compound  symmetry  system  method  remark  result  lab value
Hf6CN5  P-3m1, no. 164  -1% axial strain in the [1-100] direction  PET-OMat-S (machine-learned potential)  -  energy relative to the unstrained cell 1.236 meV/atom; uniaxial stress, positive in tension -3.392 GPa  -
hexagonal InN  -  at a pressure of 20 GPa  GFN1-xTB (tight binding)  -  volume 14.7 Å³/atom  InN (P63mc) at ambient pressure: volume 15.39 Å³/atom (diffraction)
Nb2GdB6  P6/mmm, no. 191  -  r2SCAN meta-GGA  -  volume 10.1 Å³/atom  -
BAl2PAs2  P3m1, no. 156  -  SCAN  -  hole mass (harmonic mean over directions) 0.271 m_e  -
SeS2  C2, no. 5  -  HSE06+D3  -  net magnetic moment 0.00 μB/atom  -
Li4BrCl3  Pm-3m, no. 221  -  LAK  -  energy of mixing from LiCl and LiBr in the Fm-3m structure 13.88 meV/atom  -
3C-SiC  -  -3% axial strain in the [001] direction  HSE06 hybrid DFT  -  theoretical smallest direct gap 5.740 eV  unstrained SiC (cubic, F-43m): smallest direct gap 6.0 eV (300 K)
FeOF  P213, no. 198  -  r2SCAN+U  -  formation energy -2.02 eV/atom  -
GaBP2  P-4m2, no. 115  -  DFT-LDA  doubtful: the gap is so narrow that the bands may be inverted  mean electron effective mass 0.25 m_e  -
Heusler InPd2Lu  -  -  DFT (PBEsol)  -  bulk modulus 127 GPa  -
Al5Ga4Rb3  I-4m2, no. 119  -  r2SCAN meta-GGA  -  volume 26.1 Å³/atom  -
Bi4GeTe7  P-3m1, no. 164  -  rev-vdW-DF2  -  density 7.45 g/cm³; energy above competing phases 2 meV/atom  density 7.61 g/cm³ (hexagonal)